Compound & Space group & System & measured & Method & Result \\
\hline
zinc-blende ZnO & - & (001)-plane biaxial strain: +2.25% & unstrained ZnO (P63mc): volume = 11.90 Å³/atom (293 K, diffraction) & rigid-ion Morse (force field) & volume 12 Å³/atom \\
zinc-blende ZnS & - & uniaxially strained by +1% along [111] & unstrained ZnS (F-43m): volume = 19.09 Å³/atom (diffraction) & PBE+D3(BJ) & volume 20 Å³/atom \\
KLiSe & P4/nmm & - & - & GW (G0W0@PBEsol) & computed band gap 4.1 eV \\
orthorhombic In$_{2}$Te$_{2}$Se & Imm2, orthorhombic & - & - & DD-RSH-CAM with spin-orbit coupling & computed excess of the least direct gap over the band gap by DD-RSH-CAM 0.00 eV \\